PbV3O6(PO4) (Pna21) / HSE06 / calculated smallest direct band-gap energy Eg,dir: 2.62 eV / D_calc: 4.15 g/cm^3
Cs2TiI4Cl2 (I4/mmm, tetragonal) / HSE06 / calculated smallest direct band-gap energy Eg,dir: 1.74 eV
RhTeI (C2/m, monoclinic) / r2SCAN+rVV10 / calculated smallest direct band-gap energy Eg,dir: 0.77 eV
orthorhombic SnSe (Pnma, orthorhombic) / HSE06 / calculated smallest direct band-gap energy Eg,dir: 1.52 eV; vs measured: smallest direct gap 1.07 eV (orthorhombic (GeS-type, Pnma), single crystal, 20 K, photoreflectance)
Ca2PbO4 (Pbam) / HSE06 / calculated smallest direct band-gap energy Eg,dir: 3.02 eV
Ba2PI (R-3m, rhombohedral) / HSE06 / calculated smallest direct band-gap energy Eg,dir: 1.92 eV
Ag2PdCl5 (P-1, triclinic) / HSE06 / calculated smallest direct band-gap energy Eg,dir: 0.84 eV
ArCsZnCl3 (P-1) / HSE06 / calculated smallest direct band-gap energy Eg,dir: 6.00 eV
Cs2PbSnI6 (Fm-3m, cubic) / HSEsol / calculated smallest direct band-gap energy Eg,dir: 1.06 eV / D_calc: 4.69 g/cm^3; vs measured: Cs2PbSnI6 (alloy, Pnma): band gap 1.35 eV (film, optical absorption onset)
Nd2O2Te (P-3m1, trigonal) / PBE (remark: 4f levels left out) / calculated smallest direct band-gap energy Eg,dir: 1.31 eV
Rb2Pt (Fm-3m, cubic) / HSE06 / calculated smallest direct band-gap energy Eg,dir: 2.34 eV / D_calc: 4.81 g/cm^3
AlTaO4 (P2/c, monoclinic) / PBE / calculated smallest direct band-gap energy Eg,dir: 3.89 eV
TlSb(PO4)2 (P-3, trigonal) / HSE06 / calculated smallest direct band-gap energy Eg,dir: 4.89 eV
Mn4NF5 (Cmmm, orthorhombic) / r2SCAN+U / calculated smallest direct band-gap energy Eg,dir: 2.62 eV
In2Se3 (P-3m1, trigonal) / HSE06 / calculated smallest direct band-gap energy Eg,dir: 1.16 eV; vs measured: In2Se3 (phase not stated): smallest direct gap 1.42 eV (direct)
CsGe2Br5 (Cm, monoclinic) / HSE06+D3 / calculated smallest direct band-gap energy Eg,dir: 1.99 eV / D_calc: 4.30 g/cm^3 / formation energy with respect to competing phases: 18 meV atom⁻¹